When C4H10CdCl4F6N2 (C2/c) is calculated with r2SCAN+rVV10, the shortest N–H bond length is 1.04 angstrom, the shortest H–C bond length is 1.09 angstrom, the shortest C–F bond length is 1.34 angstrom, the shortest H–Cl bond length is 2.11 angstrom and the shortest Cd–Cl bond length is 2.57 angstrom.

We ran r2SCAN on a Mn1 Ru6 Si5(001) slab (Cmmm) (half a layer of Si termination above 3 Ru) and found that its workfunction is 4.82 eV.

We ran HSE06 on a Ge4 Se3 Te1(100) slab (Pmn21) (Ge2Se2 termination above Ge2TeSe, from the bulk band edges) and found that its surface electron affinity χ is 3.71 eV.

When a missing gold atom in Au3 Sb4 Y3 (I-43d) is calculated with HSE06, the transition level ε(0/-) measured from the VBM is 0.01 eV and the transition level ε(0/-) measured down from the CBM is 0.96 eV.

When tetragonal InGaSb2 (100) [zincblende (110)] covered by trigonal titanium ditelluride (0001) is calculated with r2SCAN+rVV10 with HSE06 band edges (remark: this method failed a lab check: a barrier's change between two metals on one substrate), the Schottky barrier height for electrons is 0.28 eV and the Schottky barrier height for holes is -0.16 eV.

We ran r2SCAN+rVV10 with HSE06 band edges on Pm-3m MgPd(110) on R3c BiFeO3(11-20) (remark: this method failed a lab check: a barrier's change between two metals on one substrate) and found that its Schottky barrier height for electrons is 0.89 eV and its Schottky barrier height for holes is 2.49 eV.

When Hf2SnC MAX phase is calculated with r2SCAN, the volume per atom is 17.3 Å³/atom.

When tetragonal Na3PS4 is calculated with r2SCAN (remark: the highest polar mode's), the TO phonon wavenumber at the Brillouin zone centre is 560 cm-1.

When Ag1 O6 Tl1 V2 (C2/c) is calculated with r2SCAN, the stiffness coefficient c44 is 10.4 GPa, the stiffness coefficient c55 is 11.9 GPa, the stiffness coefficient c66 is 17.3 GPa, the stiffness coefficient c15 is 2.4 GPa, the stiffness coefficient c25 is 2.8 GPa and the stiffness coefficient c35 is 2.7 GPa.

We ran r2SCAN on N2 Ti1 Zn1 (I-42d) and found that its peak electromechanical coupling k² of the shear thickness mode is 0.3 %, its largest effective transverse piezoelectric coefficient of a clamped film is 0.32 C/m² and its max. energy harvesting FoM is 0.7 GPa.

When Mn1 Sn1 (P6/mmm) is calculated with r2SCAN, the stiffness coefficient c11 is 129 GPa, the stiffness coefficient c12 is 34.0 GPa, the stiffness coefficient c13 is 23.5 GPa, the stiffness coefficient c33 is 149 GPa and the stiffness coefficient c44 is 43.7 GPa.

When Fe2 Ni1 Rh1 (Cmmm) is calculated with r2SCAN+SOC, the local orbital moment on Ni for spin quantisation along the a axis is 0.050 Bohr magnetons and the orbital magnetic moment of nickel with spins along c is 0.045 Bohr magnetons.

When Cl6 S4 Zr1 (P-1) is calculated with HSE06, the calculated energy band gap is 2.20 eV.

When Ag4 Au3 Mn1 (C2/m) is calculated with r2SCAN, the Mn-projected spin moment magnitude from a calculation with spin-orbit coupling is 4.32 Bohr magnetons.

We ran r2SCAN+U on Ca2 Nb1 O6 Ti1 (P21/m) and found that its titanium 3d occupation number per atom is 2.1, its centroid of the occupied Ti 3d PDOS (E_VBM = 0) is -3.59 eV, its niobium 4d occupation number per atom is 2.6, its centroid of the occupied Nb 4d PDOS (E_VBM = 0) is -6.50 eV, its oxygen 2p occupation number per atom is 5.1 and its centroid of the occupied O 2p PDOS (E_VBM = 0) is -4.89 eV.

When interstitial N in Ca5Si2N6 (C2/m) is calculated with r2SCAN with HSE06 band edges (remark: further charges may be stable), the transition level ε(3+/+) measured down from the CBM is 3.70 eV, the transition level ε(+/0) measured from the VBM is 0.76 eV, the transition level ε(+/0) measured down from the CBM is 2.96 eV, the transition level ε(0/-) measured from the VBM is 1.62 eV and the transition level ε(0/-) measured down from the CBM is 2.10 eV.

We ran r2SCAN+rVV10 on HfS2 (R-3m) (at 300 K) and found that its 3rd-order/2nd-order force ratio in percent for thermal displacements with classical statistics is 17, its percent of heat-carrying phonon scattering due to four-phonon processes is 10 and its percentage of lattice thermal conductivity from wave-like tunnelling is 1.

When ScNaTe2 (P-421m) is calculated with PBEsol (remark: doubtful), the electron effective mass is 0.54 m_0.

When Ba2 Hg1 O4 Zn1 (P2/m) (1:1 superlattice) is calculated with r2SCAN, the median photon energy of the optical transitions is 7.486 eV.

We ran LDA on I4 Mg1 Ta1 (R-3m) and found that its calculated energy band gap is 0.00 eV.

We ran r2SCAN+rVV10 shifted to the HSE06 gap on C20H26N10O14 (P-1) and found that its refractive index at 589 nm for light polarized at 15° to a is 1.59, its principal refractive index at 589 nm approximately along b* is 2.07 and its principal refractive index at 589 nm (axis inclined 22° to c) is 2.25.

We ran r2SCAN on Fr1 Ga1 H1 O10 P3 (C2) and found that its hull distance is 0.0 meV per atom, its crystallographic density Dx is 3.92 g/cm3 and its ΔEf with SOC is -2.259 eV per atom.

When CaMnSn (P4/nmm) is calculated with MACE-MPA-0 (machine-learned potential) (remark: not the ground state; without LO-TO splitting), the highest optical phonon frequency at Γ is 160 cm-1.

When a Eu1 Ru2 Si2(001) slab (I4/mmm) (Eu termination above Si and, on the other side, Si termination above 2 Ru) is calculated with r2SCAN, the γ_avg is 1.36 J m⁻² and the mean tensile surface stress τ (in-plane average) is -0.1 N/m.

We ran PBEsol on Si1 Ti3 Zn2 (P4/mmm) and found that its lowest zone-centre optic mode frequency (negative when imaginary) is 108.1 cm-1, its ab-plane electron-phonon resistivity at 300 K is 22.28 μΩ·cm, its phonon-limited electrical resistivity ρc at 300 K is 100.6 μΩ·cm, its EPC constant λ is 0.497 and its electron MFP at 300 K is 3.856 nm.

When chalcopyrite AgAlSe2 (I-42d) (biaxial ε∥ = -1%, (001) plane) is calculated with PBEsol, the strain energy Es is 0.866 meV per atom and the average in-plane stress (tensile positive) is -0.571 GPa.

We ran r2SCAN with HSE06 band edges on a missing oxygen atom in Cu2 O4 Sr1 (I41/a) (assuming phase equilibrium with the bulk decomposition products) (remark: further charges may be stable) and found that its E_form at the VBM (q = +2) is -1.38 eV, its E_form at the VBM (q = +1) is -0.68 eV and its E_form at the VBM (q = 0) is 0.89 eV.

We ran r2SCAN+rVV10 on Ga2SnGeS6 (Fdd2) and found that its volume per atom is 23.6 Å³/atom. Experimentally, it has a volume of 23.79 Å³/atom (298 K, diffraction).

When a Gd5 Te7(20-3) slab (C2/m) is calculated with r2SCAN, the specific surface energy is 0.49 J m⁻².

We ran r2SCAN+rVV10 on Br10 Ni1 Sc6 (P-1) and found that its hull distance is 0.0 meV per atom, its cohesive energy per atom is 4.33 eV per atom and its crystallographic density Dx is 4.23 g/cm3.

We ran r2SCAN+rVV10 on C20H28MgNa2O26 (C2/m) and found that its hull distance is 88 meV per atom, its cohesive energy per atom is 4.83 eV per atom and its crystallographic density Dx is 1.77 g/cm3.

When Hg1 Te1 (P42/mnm) (biaxial ε∥ = +1%, (001) plane) is calculated with LDA, the lowest zone-centre optic mode frequency (negative when imaginary) is 11.08 cm-1.